Values from experiment

Task: give the experimental result for TlPH2O4 (P-1, 64 atoms per cell, 180 K, diffraction).
Answer: volume of the unit cell 830.7 Å³, or 12.98 Å³ per atom

Task: give the experimental result for CoC2S2N2 (C2/m, Z = 2, 300 K, diffraction).
Answer: volume of the unit cell 234.1 Å³, or 16.72 Å³ per atom

Task: give the experimental result for Yb2Se3 (Fddd, 80 atoms per cell, 298 K, diffraction).
Answer: volume of the unit cell 2166 Å³, or 27.07 Å³ per atom

Task: give the experimental result for CsAuI3 (I4/mmm, Z = 4, 297 K, diffraction).
Answer: volume of the unit cell 829.8 Å³, or 41.49 Å³ per atom